How well do first-principles methods describe fcc Th?

### Density
| source | value | notes |
|---|---|---|
| DFT (r2SCAN) | 12.04 g/cm³ | calculated |
| r²SCAN+D4 | 12.21 g/cm³ | calculated |
| r²SCAN+rVV10 | 12.3 g/cm³ | calculated |
| DFT (PBE) | 12.02 g/cm³ | calculated |
| lab | 11.66 g/cm³ | cubic, single crystal, 298 K |

### Transverse speed of sound
| source | value | notes |
|---|---|---|
| DFT (r2SCAN) | 1.86 km/s | calculated |
| r²SCAN, from the elastic constants | 1.86 km/s | calculated |
| lab | 1630 m/s, or 1.63 km/s | fcc |
| lab | 1.57 km/s | - |
| lab | 1.56 km/s | polycrystal, 293 K |

### Young's modulus
| source | value | notes |
|---|---|---|
| DFT (r2SCAN) | 99.8 GPa | calculated |
| lab | 72.4 GPa | fcc |
| lab | 72 GPa | - |
| lab | 79 GPa | fcc |

### Poisson's ratio
| source | value | notes |
|---|---|---|
| DFT (r2SCAN) | 0.2 | calculated |
| lab | 0.26 | fcc, polycrystal |
| lab | 0.27 | fcc, 298 K |
| lab | 0.265 | - |
| lab | 0.258 | fcc |

### Cohesive energy
| source | value | notes |
|---|---|---|
| DFT (r2SCAN) | 5.94 eV/atom | calculated |
| DFT (PBE) | 6.29 eV/atom | calculated |
| r²SCAN+rVV10 | 6.36 eV/atom | calculated |
| lab | 602 kJ/mol, or 6.24 eV per atom | sublimation enthalpy to atoms |
| lab | 598 kJ/mol, or 6.2 eV per atom | atomisation enthalpy |
| lab | 5.93 eV per atom | - |
| lab | 5.97 eV per atom | heat of sublimation |

### Shear modulus
| source | value | notes |
|---|---|---|
| DFT (r2SCAN) | 41.5 GPa | calculated |
| lab | 29.03 GPa | polycrystal, averaged literature data, extrapolated to 0 K with empirical linear temperature law |
| lab | 27.44 GPa | 298 K |
| lab | 28 GPa | 298 K |

### Bulk modulus
| source | value | notes |
|---|---|---|
| DFT (r2SCAN) | 55.28 GPa | calculated |
| DFT (PBEsol) | 61.02 GPa | calculated |
| lab | 57.7 GPa | cubic, single crystal, 293 K, from single-crystal elastic constants |
| lab | 54 GPa | fcc |
| lab | 58.1 GPa | 0 K, zero-temperature value |
| lab | 57.8 GPa | single crystal, 200 K, from single-crystal elastic constants |

### Volume
| source | value | notes |
|---|---|---|
| r²SCAN+SOC | 32.31 Å³/atom | calculated |
| DFT (PBEsol) | 30.4 Å³/atom | calculated |
| PET-MAD-S 1.6 (machine-learned potential) | 30.7 Å³/atom | calculated |
| PET-OMat-S (machine-learned potential) | 31.77 Å³/atom | calculated |
| TPSS | 31.71 Å³/atom | calculated |
| optB88-vdW | 32.16 Å³/atom | calculated |
| DFT (LDA) | 29.96 Å³/atom | calculated |
| DFT (r2SCAN) | 32.01 Å³/atom | calculated |
| DFT (PBE) | 32.06 Å³/atom | calculated |
| r²SCAN+D4 | 31.56 Å³/atom | calculated |
| r²SCAN+rVV10 | 31.33 Å³/atom | calculated |
| lab | 32.86 Å³/atom | diffraction |

### C12
| source | value | notes |
|---|---|---|
| PET-MAD-S 1.6 (machine-learned potential) | 77.59 GPa | calculated |
| DFT (r2SCAN) | 38.8 GPa | calculated |
| lab | 48.9 GPa | cubic, single crystal, 300 K |

### Heat capacity at 300 K
| source | value | notes |
|---|---|---|
| r²SCAN, quasi-harmonic to first order, at constant pressure, with the electrons' part, if any | 25.9 J/(K mol Th) | calculated |
| lab | 6.53 cal/(mol K) | heat capacity, fcc |
| lab | 27.1 J/(mol K) | heat capacity, 273 to 373 K |